First-principles data

| Formula | Space group | Case | Theory | Remark | Result | measured |
|---|---|---|---|---|---|---|
| alpha-tantalum | - | +1% biaxial strain in the (001) plane | optB88-vdW | - | D(E) averaged from about 0.2 eV below to about 0.2 eV above EF 1.377 states/eV per atom; average vF 5.895 10⁵ m/s; free-carrier plasma energy averaged over all directions 8.902 eV; in-plane Drude plasma frequency 8.819 eV; free-carrier plasma energy in the c direction 9.066 eV; direction-averaged ρλ 4.186 10⁻¹⁶ Ω m² | unstrained Ta (Im-3m): plasma energy 7.2 eV (295 K, Drude fit), plasma energy 6.2 eV |
| NbMn2Al | #225 | +0.5% biaxial strain in the (001) plane | DFT (LDA) | - | D(E) averaged from about 0.2 eV below to about 0.2 eV above EF 0.851 states/eV per atom; average vF 2.224 10⁵ m/s; spin polarization ratio near the Fermi energy -84.29 %; highest spin moment of any atom 1.097 Bohr magnetons | - |
| CsCl-type IrAl | - | at 2.5 GPa | MS2 | doubtful | D(E) averaged from about 0.2 eV below to about 0.2 eV above EF 0.238 states/eV per atom | - |
| AlB2-type VB2 | P6/mmm | - | DFT-r2SCAN | - | D(E) averaged from about 0.2 eV below to about 0.2 eV above EF 0.379 states/eV per atom; average vF 5.139 10⁵ m/s | - |
| TiS | P-6m2 | - | DFT-PBEsol | doubtful | D(E) averaged from about 0.2 eV below to about 0.2 eV above EF 0.186 states/eV per atom | - |
| HfMoN2 | P-6m2 | - | DFT-r2SCAN | - | D(E) averaged from about 0.2 eV below to about 0.2 eV above EF 0.546 states/eV per atom; average vF 2.583 10⁵ m/s; VRH shear modulus G 138.8 GPa; E_VRH 361.4 GPa; C11 499.5 GPa; C12 197.6 GPa | - |
| AlInP2 | #164 | - | optB88-vdW | - | D(E) averaged from about 0.2 eV below to about 0.2 eV above EF 0.403 states/eV per atom | - |
| NbIr | Pmma | - | DFT (LDA) | - | D(E) averaged from about 0.2 eV below to about 0.2 eV above EF 0.946 states/eV per atom; average vF 4.326 10⁵ m/s | - |
| rock-salt lanthanum monotelluride | #225 | at 4.5 GPa | DFT-PBEsol | - | D(E) averaged from about 0.2 eV below to about 0.2 eV above EF 0.629 states/eV per atom; average vF 6.962 10⁵ m/s; free-carrier plasma energy averaged over all directions 5.248 eV; direction-averaged ρλ 13.12 10⁻¹⁶ Ω m² | - |
| C15 Al2La | - | - | DFT-PBEsol | - | D(E) averaged from about 0.2 eV below to about 0.2 eV above EF 0.626 states/eV per atom | - |
| TaVN | #156 | - | DFT-PBEsol | - | D(E) averaged from about 0.2 eV below to about 0.2 eV above EF 0.459 states/eV per atom; average vF 4.759 10⁵ m/s; VRH shear modulus G 139.3 GPa; E_VRH 355.9 GPa; C11 487.2 GPa; C12 126.0 GPa | - |
| MgAlSi | #129 | on the lattice of NaAlSi | DFT-PBEsol | - | D(E) averaged from about 0.2 eV below to about 0.2 eV above EF 0.413 states/eV per atom; free-carrier plasma energy averaged over all directions 6.512 eV; in-plane Drude plasma frequency 7.001 eV; direction-averaged ρλ 11.20 10⁻¹⁶ Ω m²; ρλ figure of merit for basal-plane transport 9.899 10⁻¹⁶ Ω m²; c-axis resistivity–mean free path product 15.19 10⁻¹⁶ Ω m² | - |
| TaW2 | #164 | - | DFT-PBE | - | D(E) averaged from about 0.2 eV below to about 0.2 eV above EF 0.450 states/eV per atom; average vF 7.205 10⁵ m/s | - |
| Ag3Sb | #164 | - | DFT-PBEsol | - | D(E) averaged from about 0.2 eV below to about 0.2 eV above EF 0.311 states/eV per atom; free-carrier plasma energy averaged over all directions 8.051 eV; in-plane Drude plasma frequency 8.456 eV; free-carrier plasma energy in the c direction 7.172 eV; direction-averaged ρλ 9.638 10⁻¹⁶ Ω m²; ρλ figure of merit for basal-plane transport 8.843 10⁻¹⁶ Ω m² | - |
| TiTaCo2Si2(1 0 0) surface | #31 | 5.5 Å film | DFT-PBE | - | D(E) averaged from about 0.2 eV below to about 0.2 eV above EF 0.908 states/eV per atom | - |
| YAl2 | Fd-3m | - | DFT-PBEsol | - | D(E) averaged from about 0.2 eV below to about 0.2 eV above EF 0.599 states/eV per atom; VRH shear modulus G 63.66 GPa; E_VRH 152.6 GPa; C11 182.3 GPa; C12 35.40 GPa; C44 57.86 GPa | C11 171 GPa |